{"formula": "K4(O2)6Br", "sg": "No. 204", "xc": "r²SCAN", "V/N [Å³/atom]": 17.4}
{"formula": "Ag4ZrS4", "sg": "No. 121", "xc": "r²SCAN", "ΔEf [eV per atom]": -0.63}
{"formula": "SrPdSnGe2", "sg": "I4mm", "xc": "r²SCAN", "G-modulus [GPa]": 23.6, "modulus of elasticity [GPa]": 64.1, "lateral contraction ratio ν": 0.36, "crystallographic density Dx [g cm⁻³]": 6.71, "inverse volume compressibility [GPa]": 74.0, "universal anisotropy": 0.15}
{"formula": "Cd2HgS2Se", "sg": "No. 1", "xc": "r2SCAN+D3(BJ)", "hole conductivity effective mass (directional harmonic mean) [m_0]": 0.820, "G_Hill [GPa]": 19.43, "E_Hill [GPa]": 49.43, "maximum phonon frequency at Γ (simulation cell) [cm⁻¹]": 325.9, "polycrystalline Poisson's ratio ν (Hill average)": 0.272, "longitudinal sound velocity vl (polycrystalline) [km s⁻¹]": 2.999}
{"formula": "Zn8Se7S", "sg": "No. 216", "case": "H_i defect, under the most favorable growth conditions for the defect", "xc": "r2SCAN with HSE06 band edges", "defect formation energy at mid-gap [eV]": 1.82}
{"formula": "InGaF6", "sg": "No. 148", "xc": "r²SCAN", "lowest zone-center optical phonon frequency (negative if imaginary) [cm⁻¹]": 134.4, "mean high-frequency relative permittivity": 2.240, "mean long-wavelength refractive index": 1.497, "birefringence Δn (ne − no)": 0.012}
{"formula": "CsH2N", "sg": "Cm", "case": "+1% biaxial strain in the (100) plane", "xc": "HSE", "lowest zone-center optical phonon frequency (negative if imaginary) [cm⁻¹]": 42.41}
{"formula": "amorphous Sb15Se54S31", "xc": "r2SCAN+rVV10", "dens. [g cm⁻³]": 4.032, "modulus of elasticity [GPa]": 13.825, "mean bond distance [Å]": 2.410}
{"formula": "CaCoZn2Ga", "sg": "No. 123", "xc": "r²SCAN", "⟨V_Bader⟩(Ca) [Å3]": 14.9, "⟨V_Bader⟩(Co) [Å3]": 15.6, "⟨V_Bader⟩(Zn) [Å3]": 20.5, "⟨V_Bader⟩(Ga) [Å3]": 22.2}
{"formula": "Zr2CuAg", "sg": "No. 51", "xc": "r²SCAN", "N(EF) [per eV per atom]": 0.58}
{"formula": "Na2Ca3PbO6", "sg": "No. 12", "xc": "r²SCAN", "electric field gradient Vzz at Na [×10²¹ V/m²]": 0.50, "EFG asymmetry (Na)": 0.08, "magnitude of the Na quadrupole coupling constant [MHz]": 1.25, "highest nuclear quadrupole resonance frequency of sodium [MHz]": 0.624, "electric field gradient Vzz at Pb [×10²¹ V/m²]": -8.30, "EFG asymmetry (Pb)": 0.49}
{"formula": "Rb3PrPm2O6", "sg": "C2/m", "xc": "r2SCAN shifted to the HSE06 gap", "RI (λ = 589 nm, ⊥ ab plane)": 1.83, "refractive index na at 589 nm": 1.92, "nb(589 nm)": 1.92}
{"formula": "CsCl-type TmZn", "lab value": "bulk modulus 70.7 GPa (300 K)", "xc": "vdW-DF-cx", "bulk elastic modulus [GPa]": 72}
{"formula": "B2 PdCu", "sg": "Pm-3m", "lab value": "volume 13.34 Å³/atom (diffraction)", "xc": "r²SCAN", "V/N [Å³/atom]": 13.2}
{"formula": "elemental fluorine", "sg": "No. 166", "case": "3 GPa", "xc": "HSE06+D3", "remark": "without LO-TO splitting", "top zone-centre optical mode [cm⁻¹]": 1108}
{"formula": "titanium trialuminide", "sg": "No. 139", "lab value": "TiAl3 (γ, I4/mmm): formation enthalpy -142.3 kJ/mol", "xc": "r²SCAN", "ΔEf [eV per atom]": -0.44}